Compound; Symmetry; Case; Theory; Thermodynamic driving force for aqueous decomposition at pH 7 and a potential of 1.23 V [eV/atom]; Proportion of atoms other than O and H forming aqueous or gaseous species at 1.23 V and pH 7 [%]; Pilling–Bedworth ratio for the O-containing solids formed at pH 7 and 1.23 V
LiHgAl3Si3O12; P-1; pH: 7; a Pourbaix diagram (r2SCAN, with tabulated energies of ions and oxides); 0.10; 25; 1.0